DFT results

HfTi5Ga6 intermetallic in Immm, (0 0 1) surface plane, film 11.9 angstroms in thickness by HSE06 -> density of states N(E) averaged over approximately EF ± 0.2 eV 0.590 states/eV per atom
Ia-3 Lu2O3(110) on R-3m NaLuS2(10-11) by r²SCAN+rVV10 -> interface separation energy 1.13 J/m^2, minimum distance across the interface d_min 2.14 Å, interface dipole barrier -1.57 eV
CN3Ti6 in P21/m by r2SCAN -> enthalpy of formation -1.39 eV atom⁻¹
Ga2In4SSe5 in P3m1, +2.4% strain along [1-100], no Poisson relaxation by TASK (remark: doubtful: a control may not isolate what it is meant to, or may not be quite as described) -> calculated minimum direct band gap 1.428 eV
Ba3Bi2MgO9 in P-3m1, holes by r²SCAN with spin–orbit coupling (remark: The undoped crystal's own electrons and holes change the coefficient by 10 μV/K or more up to 10²¹ per cm³ at 300 K, up to 10²¹ at 600 K and up to 10²¹ at 900 K, and the second set's often at heavier doping and lower temperature too. Those values, of which some even have their sign reversed, hang on the overlap, and on giving electrons and holes the same relaxation time. r2SCAN can close a real gap. HSE06 gives these bands a gap of 0.74 eV) -> Seebeck coefficient at 300 K and a carrier concentration of 1e+18 cm⁻³ -23 μV/K, Seebeck coefficient at 300 K and a carrier concentration of 1e+19 cm⁻³ -8 μV/K, Seebeck coefficient at 300 K and a carrier concentration of 1e+20 cm⁻³ 107 μV/K, Seebeck coefficient at 300 K and a carrier concentration of 1e+21 cm⁻³ 142 μV/K
O14P4SrV2 in P-1 by r²SCAN+U -> vanadium 3d occupation number per atom 3.0, mean energy of the filled vanadium 3d states measured from the valence band edge -2.36 eV, phosphorus 3p occupation number per atom 1.1, mean energy of the filled phosphorus 3p states measured from the valence band edge -7.08 eV, oxygen 2p occupation number per atom 5.0, mean energy of the filled oxygen 2p states measured from the valence band edge -4.69 eV
CsO8ScTe3 in P-1 by r2SCAN -> calculated minimum vertical gap between the valence and conduction bands 3.56 eV, calculated band gap with SOC 3.50 eV
CuMg2GaS4 in I-42m by r2SCAN -> square root of the c-axis mean-square displacement (MSD) of S at 298 K 0.096 Å, root-mean-square displacement of sulfur perpendicular to the c axis at 298 K 0.098 Å
triclinic niobium trisulfide by r²SCAN+rVV10 -> pressure derivative of the band gap -59.8 meV/GPa, calculated band gap volume deformation potential 2.36 eV, calculated direct band gap deformation potential ∂Eg,dir/∂ln V 1.87 eV, K 39.4 GPa
Li2Te·2H2O in Cmmm, (1 1 0) surface plane by r²SCAN+rVV10 -> surface IP 5.05 eV
Mn3Pt intermetallic in Pmmn by r²SCAN with spin–orbit coupling -> Pt orbital moment for magnetization along the b axis 0.030 μ_B
szomolnokite (FeSO4·H2O) in C2/c by r²SCAN+U -> calculated minimum vertical gap between the valence and conduction bands 3.67 eV
CuCrZrSe4 in Imma by r2SCAN -> net spin moment 0.00 Bohr magnetons per atom
SrCa2Mg2 intermetallic in P4/mbm by r2SCAN -> unscreened free-electron (Drude) plasma energy 3.43 eV, smallest principal value of unscreened ħω_p 3.02 eV, ħω of the lowest plasmon 9.17 eV, quasi-static Q_LSPR (−ε1/ε2) at 633 nm 0.84, solar absorptance of an opaque sample 31 %, visible light transmittance of a 10 nm film 48 %
SrCrO2 in P4/mmm, on the lattice of SrCuO2 by PET-OMat-S (machine-learned potential) -> Hill shear modulus 95.05 GPa, VRH Young's modulus 228.3 GPa, elastic stiffness constant C11 353.0 GPa, elastic stiffness constant C12 74.58 GPa, elastic stiffness constant C13 38.94 GPa, elastic stiffness constant C33 193.2 GPa
PdIn intermetallic in Pm-3m, Fe-for-Pd substitution, 1 in every 16 substituted by PBEsol+DMFT -> largest screened d-shell local moment in the paramagnetic phase 2.165 μ_B, maximum instantaneous local moment of a d shell 2.442 μ_B
RbAuSe (rubidium gold selenide) in Pmma by r²SCAN+rVV10 -> a-axis electron effective mass 0.15 mₑ, electron effective mass along [010] 0.80 mₑ, me*[001] 1.2 mₑ
R-3m Sr2NBr(10-14) on Cmce BaB2Se6(001) by r²SCAN+rVV10 with HSE06 band edges -> Ev(Sr2NBr) - Ev(BaB2Se6) 1.20 eV, Ec(Sr2NBr) - Ec(BaB2Se6) 1.49 eV
Bi3CrSe6 (bismuth chromium selenide) in P21/m by r²SCAN+rVV10 -> shear modulus 14.4 GPa, Young's modulus of elasticity 38.2 GPa, Poisson's coefficient ν 0.33, ρ_calc 7.00 g/cc, K 35.4 GPa, AU 2.8
ordered BeTe0.5Se0.5 in P-4m2 by r2SCAN -> maximum phonon wavenumber 591 cm-1, phonon band centre 297 cm-1, Debye characteristic temperature from the first moment of the phonon spectrum 570 K, max. phononic bandgap width 185 cm-1, zero-point energy 55.3 meV atom⁻¹, specific heat cv at 298 K 0.363 J/g·K
spinel magnesium scandium sulfide by PET-MAD-S 1.6 (machine-learned potential) -> mean atomic volume 21.6 Å^3/atom; vs expt.: volume = 21.43 Å³/atom (diffraction)
Ag2Ga2S3Te in C2, +0.75% isotropic strain within the (010) plane by HSE06 -> frequency of the lowest Γ-point optical mode (negative values denote imaginary frequencies) 34.41 cm-1
CaPd4Zn2In in R-3m by r2SCAN -> imaginary dielectric function ε2 (interband only) at 3 eV 7.9, imaginary dielectric function ε2 (interband only) at 5 eV 5.5
Li4Ba2InSb3 (lithium barium indium antimonide) in P-4m2 by r²SCAN+rVV10 -> m(Ba) 0.03 μ_B, m(In) 0.13 μ_B
Y5Sc4Pt4 in I4/m by r2SCAN -> K0 84 GPa
MnTa2S6 (manganese tantalum sulfide) in C2/m, at T = 600 K by r²SCAN+rVV10 -> κ_lat (a axis) 1.3 W/m-K, LTC along the b-axis 13 W/m-K, lattice thermal conductivity along the c axis 5.2 W/m-K
Hf2CoGa3 in Cm by r2SCAN -> minimum Co–Ga interatomic distance 2.36 Å, first-neighbor distance r(Ga–Ga) 2.49 Å, minimum Hf–Co interatomic distance 2.75 Å, minimum Hf–Ga interatomic distance 2.81 Å
Sr2GaVO6 (strontium gallium vanadium oxide) in Fm-3m by r2SCAN -> static relative permittivity 58.1
ordered Mg0.25Zn0.75O in Cm, Al-for-Zn substitution, Wyckoff 2a (0.75, 0, 0.41), at the chemical potential limit that most favors the defect by r²SCAN with HSE06 band edges (remark: further charges may be stable) -> charge-state +1 formation energy (EF at the VB maximum) -2.52 eV, charge-state 0 formation energy (EF at the VB maximum) 0.51 eV
interface of GaP0.5As0.5 with Ge grown on Ge(110) by HSE06 with spin–orbit coupling -> Ev(GaAs0.5P0.5) - Ev(Ge) -0.745 eV, calculated Eg(GaAs0.5P0.5) 1.64 eV, calculated Eg(Ge) 0.716 eV
K2NaInI4 (potassium sodium indium iodide) in P2/m, +1.5% strain along [010], no Poisson relaxation by HSE06 -> calculated minimum direct band gap 3.588 eV
HgBeTe2 in Pna21 by r²SCAN+rVV10 -> vibrational free energy at 50 K 31 meV atom⁻¹, vibrational free energy at 100 K 24 meV atom⁻¹, vibrational free energy at 200 K -1 meV atom⁻¹, vibrational free energy at 298 K -37 meV atom⁻¹, vibrational free energy at 600 K -189 meV atom⁻¹, vibrational free energy at 1000 K -449 meV atom⁻¹